- NbRh3In2 (P4/mmm): hybrid DFT (HSE06) elastic constant C33 270.6 GPa, elastic constant C44 97.56 GPa, Poisson's ratio (Hill average) 0.325, longitudinal speed of sound in a polycrystal 5.150 km/s, transverse speed of sound in a polycrystal 2.624 km/s, elastic Debye temperature 347.0 K
- B1 CsH: DFT (PBE) elastic constant C33 20.9 GPa, elastic constant C44 5.7 GPa, elastic constant C66 5.7 GPa
- delta-MoN (No. 186): revPBE+D3 elastic constant C33 786 GPa, elastic constant C44 296 GPa, elastic constant C66 185 GPa
- Mg10Si3O14(OH)4 (Pnn2): B3LYP elastic constant C33 279 GPa, elastic constant C44 84.8 GPa, elastic constant C66 83.6 GPa
- AgGa2PSe2 (I-4m2): DFT (PBEsol) elastic constant C33 101.1 GPa, elastic constant C44 28.72 GPa, Poisson's ratio (Hill average) 0.332, longitudinal speed of sound in a polycrystal 4.365 km/s, transverse speed of sound in a polycrystal 2.189 km/s, elastic Debye temperature 257.6 K
- ordered Hg$_{0.25}$Cd$_{0.75}$Te (No. 121): DFT (PBEsol) elastic constant C33 52.66 GPa, elastic constant C44 19.89 GPa, Poisson's ratio (Hill average) 0.348, longitudinal speed of sound in a polycrystal 3.086 km/s, transverse speed of sound in a polycrystal 1.490 km/s, elastic Debye temperature 153.4 K
- rock-salt RbI (No. 225): PBE+D3 elastic constant C33 29.5 GPa, elastic constant C44 2.5 GPa, elastic constant C66 2.5 GPa; vs experiment: C44 2.92 GPa
- Al$_2$BSb$_3$ (No. 119): DFT (r2SCAN) elastic constant C33 117.2 GPa, elastic constant C44 46.78 GPa, Poisson's ratio (Hill average) 0.248, Vickers hardness (empirical estimate) 5.965 GPa, longitudinal speed of sound in a polycrystal 5.039 km/s, transverse speed of sound in a polycrystal 2.916 km/s
- Y$_2$ScGa$_6$ (No. 191): hybrid DFT (HSE06) elastic constant C33 117.9 GPa, elastic constant C44 55.32 GPa, Poisson's ratio (Hill average) 0.195, longitudinal speed of sound in a polycrystal 5.282 km/s, transverse speed of sound in a polycrystal 3.251 km/s, elastic Debye temperature 391.8 K
- CsMnBr$_3$ (No. 194): rVV10 elastic constant C33 42.1 GPa, elastic constant C44 4.5 GPa, elastic constant C66 10.7 GPa; vs experiment: C33 39.3 GPa (single crystal, 298 K, ultrasonic phase comparison), C44 2.9 GPa (single crystal, 298 K, ultrasonic phase comparison)
- HfTa$_2$N (No. 129): DFT (r2SCAN) elastic constant C33 364.6 GPa, elastic constant C44 96.50 GPa, Poisson's ratio (Hill average) 0.328, longitudinal speed of sound in a polycrystal 4.726 km/s, transverse speed of sound in a polycrystal 2.389 km/s, elastic Debye temperature 322.5 K
- HfNbSeSTe$_2$ (No. 156), periodic 2/2 multilayer: rVV10 elastic constant C33 46.30 GPa, elastic constant C44 12.60 GPa, Poisson's ratio (Hill average) 0.241
- Sc$_4$RuNi (No. 97), at 4 gigapascals: DFT (PBEsol) elastic constant C33 186.2 GPa, elastic constant C44 12.77 GPa, Poisson's ratio (Hill average) 0.397, longitudinal speed of sound in a polycrystal 5.262 km/s, transverse speed of sound in a polycrystal 2.174 km/s, elastic Debye temperature 279.3 K
- TaRhRu (P63/mmc): DFT (PBEsol) elastic constant C33 505.9 GPa, elastic constant C44 50.17 GPa, Poisson's ratio (Hill average) 0.350, longitudinal speed of sound in a polycrystal 5.269 km/s, transverse speed of sound in a polycrystal 2.529 km/s, elastic Debye temperature 344.5 K
- Sn$_3$TeSe$_8$ (No. 166): rVV10 elastic constant C33 31.53 GPa, elastic constant C44 8.36 GPa, Poisson's ratio (Hill average) 0.292
- CaLaRh$_4$Ge$_4$ (No. 123): DFT (PBEsol) elastic constant C33 179.0 GPa, elastic constant C44 66.07 GPa, Poisson's ratio (Hill average) 0.274, longitudinal speed of sound in a polycrystal 5.096 km/s, transverse speed of sound in a polycrystal 2.843 km/s, elastic Debye temperature 360.4 K
- cubic KZnF$_3$: DFT (PBEsol) elastic constant C33 136 GPa, elastic constant C44 33.3 GPa, elastic constant C66 33.3 GPa; vs experiment: C44 38.1 GPa
- BaGe$_2$ (No. 191): SOGGA11 elastic constant C33 58.22 GPa, elastic constant C44 26.07 GPa, Poisson's ratio (Hill average) 0.367
- FeAl$_2$O$_4$ spinel: vdW-DF-cx elastic constant C33 246 GPa, elastic constant C44 105 GPa, elastic constant C66 105 GPa; vs experiment: C44 133.5 GPa (hercynite, spinel, single crystal, 298 K)
- bcc K: r2SCAN+D3 elastic constant C33 4.2 GPa, elastic constant C44 2.7 GPa, elastic constant C66 2.7 GPa; vs experiment: C44 1.88 GPa (single crystal)
- HfCuGa (No. 187): hybrid DFT (HSE06) elastic constant C33 212.8 GPa, elastic constant C44 104.8 GPa, Poisson's ratio (Hill average) 0.224, longitudinal speed of sound in a polycrystal 4.869 km/s, transverse speed of sound in a polycrystal 2.905 km/s, elastic Debye temperature 377.3 K
- Ge3C (P63mc): GFN1-xTB (tight binding) elastic constant C33 205.6 GPa, elastic constant C44 35.69 GPa, Poisson's ratio (Hill average) 0.352, Vickers hardness (empirical estimate) 4.719 GPa, longitudinal speed of sound in a polycrystal 5.159 km/s, transverse speed of sound in a polycrystal 2.466 km/s
- TaPt$_6$Sn (No. 123): DFT (PBEsol) elastic constant C33 332.2 GPa, elastic constant C44 63.25 GPa, Poisson's ratio (Hill average) 0.360, longitudinal speed of sound in a polycrystal 4.243 km/s, transverse speed of sound in a polycrystal 1.986 km/s, elastic Debye temperature 265.3 K
- Re$_2$C (No. 194): DFT (PBE) elastic constant C33 936 GPa, elastic constant C44 251 GPa, elastic constant C66 252 GPa